{"formula": "Hf5Ge3B", "sg": "P63/mcm", "case": "(21-30) face", "xc": "r2SCAN", "electron work function [eV]": 4.38}
{"formula": "Er2RuIr", "sg": "P4/mmm", "case": "(210) face", "xc": "r2SCAN", "electron work function [eV]": 3.14}
{"formula": "Cu5S3", "sg": "C2/m", "case": "(20-1) face", "xc": "PBEsol", "electron work function [eV]": 5.31}
{"formula": "ScZr2Sn", "sg": "Cmcm", "case": "(010) face", "xc": "r2SCAN", "electron work function [eV]": 3.52}
{"formula": "DyCuGe", "sg": "P63mc", "case": "(10-10) face, terminated by CuGe over 2 Dy", "xc": "r2SCAN", "electron work function [eV]": 4.37}
{"formula": "antiperovskite Nd3InN", "case": "(110) face", "xc": "r2SCAN", "electron work function [eV]": 2.32}
{"formula": "Fe3Co2Al8", "sg": "I-43m", "case": "(100) face", "xc": "r2SCAN", "electron work function [eV]": 4.20}
{"formula": "ordered Hf0.125Ti0.875N", "sg": "Fm-3m", "case": "(100) face, terminated by Ti4N4 over HfTi3N4", "xc": "r2SCAN", "electron work function [eV]": 2.77}
{"formula": "Sc2Ti3Si4", "sg": "Pnma", "case": "(101) surface", "xc": "r2SCAN", "electron work function [eV]": 3.86}
{"formula": "Au4Zn", "sg": "C2/m", "case": "(001) face", "xc": "r2SCAN", "electron work function [eV]": 5.03}
{"formula": "Th2Ge", "sg": "I4/mcm", "case": "(312) face", "xc": "r2SCAN", "electron work function [eV]": 3.23}
{"formula": "tungsten telluride", "sg": "Pmn21", "case": "ultrathin sheet, 2-layer slab", "expt.": "WTe2 (Pmn21): work function = 4.9 eV ((001) face, laser ARPES)", "xc": "mBEEF", "electron work function [eV]": 4.74}
{"formula": "Ni8P", "sg": "I4/mmm", "case": "(101) face, film thickness 9.4 Å", "xc": "HSE06", "remark": "doubtful", "electron work function [eV]": 4.18}
{"formula": "MnAgZn", "sg": "P4/nmm", "case": "(110) face, film thickness 3.9 Å", "xc": "LDA", "electron work function [eV]": 4.69}
{"formula": "ordered Sn0.5Ge0.5", "sg": "P63mc", "case": "(10-11) face, terminated by a half-occupied layer of Sn over Ge", "xc": "r2SCAN", "electron work function [eV]": 4.26}
{"formula": "Ca3PdAg2", "sg": "P4/mmm", "case": "(001) surface, ending in Ag over Ca and Ag", "xc": "r2SCAN", "electron work function [eV]": 3.79}
{"formula": "NbNi2", "sg": "I4/mmm", "case": "(001) face, film thickness 7.8 Å", "xc": "PBEsol", "electron work function [eV]": 5.12}
{"formula": "CrB-type HfAl", "case": "(001) face, terminated by HfAl over HfAl", "xc": "r2SCAN", "electron work function [eV]": 3.94}
{"formula": "Rb2Zn2As2Br", "sg": "I4/mmm", "case": "(105) face", "xc": "r2SCAN", "electron work function [eV]": 3.92}
{"formula": "ordered W0.25Mo0.75", "sg": "Fm-3m", "case": "(111) face, terminated by Mo over Mo and W", "xc": "r2SCAN", "electron work function [eV]": 4.06}
{"formula": "Y3Au3Sb4", "sg": "I-43d", "case": "(211) face, terminated by Au over Sb", "xc": "r2SCAN", "electron work function [eV]": 4.71}
{"formula": "SrMg2Pd", "sg": "Cmcm", "case": "(001) surface, ending in Mg over SrPd", "xc": "r2SCAN", "electron work function [eV]": 3.27}
{"formula": "DyP", "sg": "Fm-3m", "case": "(110) surface, ending in DyP over DyP", "xc": "r2SCAN", "electron work function [eV]": 3.85}
{"formula": "Y4Pd3Ge", "sg": "Pmm2", "case": "(001) face, terminated by Y over Ge", "xc": "r2SCAN", "electron work function [eV]": 2.97}
{"formula": "Fe5Co6Ge", "sg": "Immm", "case": "(123) surface", "xc": "r2SCAN", "electron work function [eV]": 4.84}
{"formula": "Mn5Co3", "sg": "Cmmm", "case": "(110) face", "xc": "r2SCAN", "electron work function [eV]": 3.89}
{"formula": "CrIr", "sg": "Cmmm", "case": "(100) surface, 11.4 Å film", "xc": "BEEF-vdW", "remark": "doubtful", "electron work function [eV]": 4.51}
{"formula": "ordered InSb0.5P0.5", "sg": "P-4m2", "case": "(001) face, terminated by In over P", "xc": "r²SCAN+rVV10", "electron work function [eV]": 3.74}
{"formula": "TiCo2B4", "sg": "Immm", "case": "(101) face, terminated by a half-occupied layer of Ti over B", "xc": "r2SCAN", "electron work function [eV]": 4.21}
{"formula": "NiCu", "sg": "R-3m", "case": "(01-12) face, terminated by 0.5 Cu (out of NiCu) over NiCu0.5 (out of NiCu) and NiCu", "xc": "r2SCAN", "electron work function [eV]": 4.58}
{"formula": "TaIr7", "sg": "P4/mmm", "case": "(111) face", "xc": "r2SCAN", "electron work function [eV]": 5.01}
{"formula": "CaVB4", "sg": "P6/mmm", "case": "(11-20) face, film thickness 9.1 Å", "xc": "BEEF-vdW", "electron work function [eV]": 3.62}